CmSiO$_{4}$ (I4$_{1}$/amd) was studied in r2SCAN meta-GGA, where its theoretical E$_{g}$ (insulating spin channel) equals 4.11 eV.
C$_{5}$H$_{9}$N$_{9}$ (P2$_{1}$/m) was studied in r2SCAN+rVV10, where its valence-band separation E$_{v1}$ − E$_{v2}$ equals 0.00 eV.
Mg$_{2}$Ni$_{2}$Ta$_{2}$O$_{9}$ (magnesium nickel tantalum oxide) (P$\bar{3}$c1) (T/K = 600) was studied in r2SCAN+U, where its a-axis lattice thermal conductivity of a single 100 nm grain equals 3.1 W m⁻¹ K⁻¹, its lattice thermal conductivity κ$_{L}$ of an individual 100 nm crystallite along the b axis equals 3.1 W m⁻¹ K⁻¹ and its phonon thermal conductivity in the c direction inside one 100 nm grain equals 2.6 W m⁻¹ K⁻¹.
Electrons in Cs2NaYCl6 (Fm-3m) was studied in HSE06 + spin-orbit coupling, where its S (900 K, doping 1e+18 cm⁻³) equals -790 uV/K, its S (900 K, doping 1e+19 cm⁻³) equals -592 uV/K, its S (900 K, doping 1e+20 cm⁻³) equals -394 uV/K and its S (900 K, doping 1e+21 cm⁻³) equals -200 uV/K.
Within r2SCAN+rVV10, ferroelectric orthorhombic ZrO$_{2}$(100)/Rb$_{2}$CaH$_{4}$(001) is found to have an ideal work of separation (W$_{sep}$) of 0.53 J m-2, a shortest distance across the interface of 1.97 Å and an interface dipole (ID) of 2.55 eV.
The (101) face of MoIr$_{5}$Al$_{4}$ intermetallic (P4/mmm) (8.6 Å thick film) was studied in GGA-PBEsol, where its work function equals 4.21 eV.
Within r2SCAN meta-GGA, Eu2Zn2O2SeS (P3m1) is found to have a volume per atom of 19.4 Å³/atom.
Within HSE06 hybrid DFT, PdAgZnIn intermetallic (F$\bar{4}$3m) is found to have a softest optical mode frequency at q = 0 (negative if unstable) of 97.21 cm^-1.
As measured, SiO2 (cristobalite) has a refractive index of 1.487 (at 589 nm). As measured, SiO2 (α-quartz, P3121) has an exciton binding energy of 0.6 eV (single crystal, approximate, absorption edge minus first exciton peak). Within HSE06+BSE, SiO2 (P6322) is found to have an exciton binding energy (lowest direct state) of 1.347 eV and a n(589 nm) with excitonic effects of 1.513.
The (11$\bar{2}$4) face of W$_{5}$N$_{6}$ (tungsten nitride) (P6$_{3}$/mcm) was studied in r2SCAN meta-GGA, where its work function equals 4.25 eV.
Within optB86b-vdW, Ti$_{2}$Cr intermetallic (Cmcm) (remark: doubtful: it includes the strain energy of another functional's geometry) is found to have an enthalpy of formation of 0.05 eV atom⁻¹.
RbKSn2Br6 (R3) was studied in r2SCAN+rVV10, where its E$_{hull}$ equals 40 meV/atom, its cohesion energy equals 3.04 eV atom⁻¹, its crystal density equals 3.83 g cm⁻³ and its E$_{form}$ (SOC) equals -1.277 eV atom⁻¹.
The (010) surface of CdSbP (I212121) was studied in r2SCAN meta-GGA, where its specific surface energy equals 0.51 J m-2.
Within SG4, Hf3Sn (Pm-3n) (on the lattice of Ta3Sn) is found to have a theoretical energy gap of 0.00 eV.
PbPu$_{2}$Cl$_{8}$ (lead plutonium chloride) (C2/m) was studied in r2SCAN+rVV10, where its enthalpy of formation equals -2.14 eV atom⁻¹.
BaSrPb$_{2}$Te$_{4}$ (barium strontium lead telluride) (P2/m) was studied in GGA-PBEsol, where its theoretical direct gap E$_{g}$,dir equals 1.487 eV.
Within r2SCAN with HSE06 band edges, the point defect Cu$_{i}$ in LiCuO (lithium copper oxide) (I4/mmm) (in the growth environment that most promotes this defect) is found to have a charge-state +1 formation energy (E$_{F}$ at the VB maximum) of -0.12 eV, a charge-state 0 formation energy (E$_{F}$ at the VB maximum) of 1.08 eV and a charge-state -1 formation energy (E$_{F}$ at the VB maximum) of 2.92 eV.
193Ir Mössbauer spectroscopy of Hf$_{2}$Ir$_{5}$Sn intermetallic (Pbam) was studied in r2SCAN meta-GGA, where its mean isomer shift δ with respect to metallic iridium equals 0.01 mm/s.
Within r2SCAN meta-GGA, Ca$_{10}$(PO$_{4}$)$_{6}$S (P$\bar{3}$) is found to have a F$_{vib}$ including zero-point energy at 50 K of 82 meV/atom, a F$_{vib}$ including zero-point energy at 100 K of 80 meV/atom, a F$_{vib}$ including zero-point energy at 200 K of 71 meV/atom, a F$_{vib}$ including zero-point energy at 298 K of 55 meV/atom, a F$_{vib}$ including zero-point energy at 600 K of -26 meV/atom and a F$_{vib}$ including zero-point energy at 1000 K of -187 meV/atom.
Within r2SCAN+rVV10, TlCuPu$_{2}$Se$_{4}$ (thallium copper plutonium selenide) (Cmcm) is found to have a theoretical minimum direct band gap of 0.45 eV.
Y$_{4}$Ti$_{4}$Ga$_{3}$Ge (yttrium titanium gallium germanide) (I4mm) was studied in r2SCAN meta-GGA (remark: doubtful), where its enthalpy of formation equals -0.60 eV atom⁻¹.
NpSe$_{2}$BrCl (P$\bar{1}$) was studied in r2SCAN+rVV10 shifted to the HSE06 gap, where its theoretical onset energy in excess of the band gap E$_{g}$ equals 0.03 eV, its photon energy hν at the 10 per micron onset of direct absorption equals 1.73 eV, its direct absorption coefficient at 589 nm equals 5.5 per μm and its ideal solar cell efficiency for a 0.5 μm thick absorber with direct absorption only equals 29.2 %.
Within r2SCAN + spin-orbit coupling, holes in NbCoSn (F-43m) (remark: The undoped crystal's own electrons and holes change the coefficient by 10 μV/K or more up to 10¹⁹ per cm³ at 900 K, and the second set's often at heavier doping and lower temperature too. Those values hang on the gap, and on giving electrons and holes the same relaxation time. HSE06 gives these bands a gap of 1.41 eV) is found to have a maximum PF/τ at 300 K of 59 ×10¹⁰ W/(m K² s), a maximum PF/τ at 600 K of 120 ×10¹⁰ W/(m K² s) and a maximum PF/τ at 900 K of 160 ×10¹⁰ W/(m K² s).
Within r2SCAN meta-GGA, the Ti$_{5}$Si$_{3}$/BP(001) interface is found to have an interface energy per unit area of 1.23 J m-2.
TiCu$_{5}$ intermetallic (F$\bar{4}$3m) was studied in r2SCAN meta-GGA, where its nearest-neighbour Cu–Cu distance equals 2.36 Å and its Ti–Cu nearest-neighbor distance equals 2.78 Å.
AgRh$_{5}$Se$_{8}$ (silver rhodium selenide) (F$\bar{4}$3m) was studied in r2SCAN meta-GGA, where its mean net atomic charge of Ag from Bader analysis equals 0.31 e, its mean net atomic charge of Rh from Bader analysis equals 0.31 e and its mean net atomic charge of Se from Bader analysis equals -0.23 e.
Within r2SCAN meta-GGA, Pt$_{2}$PdSb (platinum palladium antimonide) (P4/mmm) is found to have an interband contribution to ε$_{2}$ at 0.5 eV of 33, an interband contribution to ε$_{2}$ at 0.75 eV of 22, an interband contribution to ε$_{2}$ at 1 eV of 18, an interband contribution to ε$_{2}$ at 1.25 eV of 12, an interband contribution to ε$_{2}$ at 1.5 eV of 11 and an interband contribution to ε$_{2}$ at 2 eV of 34.
Electrons in WTe2 (R3m) was studied in HSE06 + spin-orbit coupling, where its S (900 K, doping 1e+18 cm⁻³) equals -560 uV/K, its S (900 K, doping 1e+19 cm⁻³) equals -500 uV/K, its S (900 K, doping 1e+20 cm⁻³) equals -309 uV/K and its S (900 K, doping 1e+21 cm⁻³) equals -137 uV/K.
Measurements on SrSi2 (I41/amd) find a volume of 22.63 Å³/atom (diffraction). Within PET-OMat-S (machine-learned potential), α-ThSi2-type SrSi$_{2}$ is found to have a volume per atom of 23.0 Å³/atom.
Within an independent-particle absorption spectrum (r2SCAN, shifted to HSE06's gap), Ba$_{3}$SiO$_{5}$ (I4/mcm) (gap: HSE06, wavelength: 589, thickness: 500) is found to have a theoretical blueshift of the optical absorption onset from the electronic band gap of 0.51 eV, a n(589 nm) of 1.87 and a double refraction for 589 nm light of 0.009.
Within r2SCAN+U+rVV10, KMn$_{2}$VCl$_{8}$ (potassium manganese vanadium chloride) (C2/m) is found to have a volume per atom of 25.0 Å³/atom.
IrGe$_{2}$ (iridium germanide) (Pnnm) was studied in r2SCAN meta-GGA, where its enthalpy of formation equals -0.23 eV atom⁻¹.